{"formula": "Th3P4-type La₃S₄", "case": "spin polarization neglected", "experimental value": "La3S4 (I-43d): volume = 23.76 Å³/atom (diffraction)", "xc": "PBE", "volume per atom [Å3/atom]": 23.9}
{"formula": "SnSiO4", "sg": "I41/a", "xc": "PBEsol", "incompressibility [GPa]": 205}
{"formula": "ClCrO", "sg": "Pmmn, No. 59", "xc": "PBE", "volume per atom [Å3/atom]": 18.2}
{"formula": "Hg₄SeTe₃", "sg": "P4̄3m, No. 215", "xc": "PBEsol", "incompressibility [GPa]": 44}
{"formula": "BaRe2O8", "sg": "R-3", "xc": "HSE06", "computed Eg [eV]": 5.71}
{"formula": "zinc-blende OZn", "experimental value": "band gap = 3.27 eV (zinc blende)", "xc": "PBE0@PBE", "computed lowest direct bandgap [eV]": 3.160}
{"formula": "C₂O₄Tl₂", "sg": "P2₁/c, No. 14", "xc": "r2SCAN+rVV10", "formation enthalpy [eV per atom]": -1.15}
{"formula": "InN", "experimental value": "band gap = 0.7 eV (300 K, direct)", "xc": "r2SCAN0", "computed Eg [eV]": 1.65}
{"formula": "Co₂Se₄Zn", "sg": "Fd3̄m, No. 227", "xc": "r2SCAN", "crystal density [g/cc]": 6.41, "formation energy with respect to competing phases [meV/atom]": 24, "E_coh [eV per atom]": 3.47}
{"formula": "As₆Cr₇Cs₂", "sg": "C2/m, No. 12", "xc": "PBE", "crystal density [g/cc]": 5.51, "formation energy with respect to competing phases [meV/atom]": 16, "E_coh [eV per atom]": 3.43, "density of states at the Fermi level [per eV per atom]": 0.49}
{"formula": "NTi₂Zn MAX phase", "xc": "r2SCAN", "crystal density [g/cc]": 5.55, "formation energy with respect to competing phases [meV/atom]": 37, "density of states at the Fermi level [per eV per atom]": 0.49}
{"formula": "AlRu₂Ta₃", "sg": "P4/mmm, No. 123", "xc": "MACE-MPA-0 (machine-learned potential)", "C44 [GPa]": 81.19, "Voigt-Reuss-Hill Poisson ratio ν_VRH": 0.319, "longitudinal sound velocity vl (polycrystalline) [km/s]": 4.723, "transverse wave speed cT in a polycrystalline solid [km/s]": 2.434, "Debye temperature derived from elastic moduli [K]": 319.4}